Task: estimate the r2SCAN+rVV10 with HSE06 band edges result for the hydrogen interstitial in orthorhombic Cl₂I₂Ta (space group Immm) (under the most favorable growth conditions for the defect) (remark: further charges may be stable).
Answer: formation energy with the Fermi level at midgap 1.61 eV

Task: estimate the DFT (r2SCAN) result for tetragonal As₂KRh₂ (space group I4/mmm).
Answer: enthalpy of formation -0.71 eV per atom

Q: What does DFT (r2SCAN) give for cubic AlFe₄Ti (space group F4̄3m)?
A: The optical reflectivity R at 450 nm is 57 %, the optical reflectivity R at 550 nm is 58 %, the optical reflectivity R at 633 nm is 59 % and the optical reflectivity R at 650 nm is 59 %.

Q: What does DFT (r2SCAN) give for the 119Sn Mössbauer spectrum of monoclinic O₈SnTiZr₂ (space group P2)?
A: The Sn isomer shift relative to CaSnO₃ or SnO₂ is 0.10 mm/s, the Sn Mössbauer ΔEQ is 0.49 mm/s, the Vzz at the Sn nucleus is -5.89 ×10²¹ V/m² and the ηQ(Sn) is 0.09.

Task: estimate the DFT (r2SCAN) result for orthorhombic NiSSc₂ (space group Cmcm).
Answer: unscreened Drude plasma frequency ħω_p 3.29 eV, minimum unscreened plasma energy over polarizations 1.53 eV, lowest plasmon excitation energy 12.49 eV, plasmonic FOM (−Re ε/Im ε) at 633 nm 0.21, opaque-surface solar absorptance α_sol 46 % and VLT (10 nm film) 40 %

Q: What does mBEEF give for tetragonal Al₅N₂P₂Sb (space group I4̄m2) (remark: doubtful: it includes the strain energy of another functional's geometry)?
A: The enthalpy of formation is -0.62 eV per atom.

Q: What does r2SCAN+U+rVV10 give for CdCl2-type iron(II) chloride?
A: The enthalpy of formation is -1.22 eV per atom.
In experiments on it, the formation enthalpy is -341.8 kJ/mol (lawrencite, 298 K).

Q: What does r2SCAN+rVV10 give for trigonal bismuth monosulfide (space group P3̄m1)?
A: The first-neighbor distance r(Bi–S) is 2.73 angstrom and the nearest-neighbour spacing d(Bi–Bi) is 2.99 angstrom.

Task: estimate the DFT (r2SCAN) result for monoclinic GaLa₂Si (space group P2₁/m).
Answer: net magnetization 0.00 Bohr magnetons per atom

Task: estimate the r2SCAN+rVV10 result for triclinic C₄H₁₈N₂O₉P₂Zn (space group P1̄).
Answer: n-type DOS effective mass 1.0 m0, effective density of states for electrons at T = 300 K 2.5e+19 cm^-3, energy distance from the lowest conduction band to the next 0.92 eV, effective hole mass for density of states calculations 18 m0, effective density of states at the valence band edge at 300 K 1.9e+21 cm^-3 and E(VB) − E(VB−1) 0.11 eV

Task: estimate the DFT (r2SCAN) result for monoclinic Ba₂O₇Ta₂ (space group C2/m).
Answer: mean Ba Bader volume 26.7 Å³, mean Ta Bader volume 12.5 Å³ and mean O Bader volume 20.6 Å³

Q: What does DFT (r2SCAN) give for cubic AlF₆KRb₂ (space group Fm3̄m)?
A: The K/μ is 2.08, the longitudinal sound velocity vL is 4.54 km/s, the shear sound velocity is 2.46 km/s, the average elastic wave velocity vm is 2.74 km/s, the Debye temperature is 323 K and the minimum lattice thermal conductivity κ_min is 0.82 W/mK.

Task: estimate the DFT (r2SCAN) result for La2NiRh3Sb4 (space group P-4m2).
Answer: unscreened Drude plasma frequency ħω_p 3.83 eV, minimum unscreened plasma energy over polarizations 2.91 eV, lowest plasmon excitation energy 15.09 eV, opaque-surface solar absorptance α_sol 48 %, VLT (10 nm film) 36 % and width of the hyperbolic region 0.00 eV

Q: What does DFT (r2SCAN) give for LiZrSe2 (space group P-3m1)?
A: The DOS at EF is 0.40 per eV per atom.

Q: What does DFT (r2SCAN) give for monoclinic AsP₃Sn₂Zn₂ (space group C2) (at T = 600 K)?
A: The upper cut-off frequency enclosing 50% of the integrated spectral thermal conductivity κ(ω) is 43 cm^-1 and the upper cut-off frequency enclosing 90% of the integrated spectral thermal conductivity κ(ω) is 95 cm^-1.

Task: estimate the r2SCAN with HSE06 band edges result for a copper-on-indium antisite defect in monoclinic Cu₂HgIn₂S₅ (space group Cm) (2a site, fractional coordinates 0.79, 0, 0.81, growth limit where the defect forms most readily) (remark: further charges may be stable).
Answer: formation energy in the 0 charge state with the Fermi level at the valence band maximum 1.20 eV, formation energy in the -1 charge state with the Fermi level at the valence band maximum 1.23 eV and formation energy in the -2 charge state with the Fermi level at the valence band maximum 1.33 eV

Q: What does r2SCAN+rVV10 with HSE06 band edges give for a zirconium-on-scandium substitution in monoclinic P₃ScSr₃ (space group P2₁/c)?
A: The (+1/0) thermodynamic transition level above the valence band edge is 1.65 eV and the (+1/0) thermodynamic transition level below the conduction band edge is 0.70 eV.

Q: What does r2SCAN+rVV10 give for monoclinic BiMnSi₂ (space group C2/m)?
A: The calculated density is 7.56 g cm⁻³, the decomposition energy (negative if stable) is 61 meV/atom, the atomization energy per atom is 4.05 eV per atom and the total density of states (TDOS) at EF is 0.19 per eV per atom.

Task: estimate the r2SCAN+rVV10 with HSE06 band edges result for LaAsTe(001) contacted by V₈N(100) (remark: this method failed a lab check: a barrier's change between two metals on one substrate).
Answer: electron injection barrier -0.21 eV and hole injection barrier 0.66 eV

Q: What does DFT (r2SCAN) give for orthorhombic Co₃InMn₂ (space group Cmmm)?
A: The lowest optical phonon frequency at Γ (imaginary shown as negative) is 79.55 cm^-1.

Task: estimate the hybrid DFT (HSE06) result for cubic Cl₆Rb₂Si (space group Fm3̄m).
Answer: calculated minimum vertical gap between the valence and conduction bands 4.43 eV and calculated energy gap including spin-orbit interaction 4.41 eV

Task: estimate the r2SCAN+rVV10 with HSE06 band edges result for a zinc-on-copper substitution in orthorhombic copper(I) dicyanamide (space group Cmcm) (in equilibrium with the competing phases the host would decompose into).
Answer: formation energy with the Fermi level at midgap 0.61 eV

Q: What does DFT (r2SCAN) give for Mg4IrPtSi2 (space group P-6m2)?
A: The enthalpy of formation is -0.67 eV per atom.

Q: What does DFT (PBEsol) give for hexagonal Ag₂BaGe₃ (space group P6/mmm)?
A: The enthalpy of formation is -0.22 eV per atom.

Task: estimate the DFT (r2SCAN) result for tetragonal CaO₉Sr₂Ti₃ (space group P4/mmm) (remark: has imaginary modes).
Answer: softest phonon mode frequency (negative if unstable) -145 cm^-1, maximum phonon wavenumber 868 cm^-1 and highest LO phonon frequency at Γ 849 cm^-1

Task: estimate the hybrid DFT (HSE06) result for I-42d ZnSnAs2(101) on I-42d CdSnP2(101), fit 3 (remark: not checked against measurements).
Answer: hole barrier from ZnSnAs₂ into CdSnP₂ 0.43 eV and electron barrier from CdSnP₂ into ZnSnAs₂ -0.11 eV

Task: estimate the DFT (r2SCAN) result for FeSi-type SbZr.
Answer: interband imaginary permittivity ε″ at 0.5 eV 22, interband imaginary permittivity ε″ at 0.75 eV 15, interband imaginary permittivity ε″ at 1 eV 17, interband imaginary permittivity ε″ at 1.25 eV 19, interband imaginary permittivity ε″ at 1.5 eV 19 and interband imaginary permittivity ε″ at 2 eV 17

Task: estimate the DFT (r2SCAN) result for B2 GaRu.
Answer: enthalpy of formation -0.32 eV per atom
Experiment gives it a formation enthalpy of -70.8 kJ/mol (powder, high-temperature direct synthesis calorimetry).

Task: estimate the DFT (r2SCAN) result for orthorhombic Al₃Ba₄Si (space group Pmm2).
Answer: B0 25 GPa

Task: estimate the DFT (r2SCAN) result for orthorhombic B₃CrW₃ (space group Cmcm).
Answer: V/N 10.5 Å3/atom

Q: What does DFT (r2SCAN) give for monoclinic CuO₄P (space group C2/c)?
A: The electron effective mass along the b axis is 2.9 m0, the electron effective mass along the c axis is 2.9 m0 and the electron effective mass m* parallel to the reciprocal axis a* is 30 m0.

Task: estimate the DFT (r2SCAN) result for hexagonal Hf₃Ir₂Sn₃ (space group P6̄2m).
Answer: optical dielectric constant (real part, 633 nm) 1.3 and absorptive part ε2 of the complex permittivity for 633 nm light 26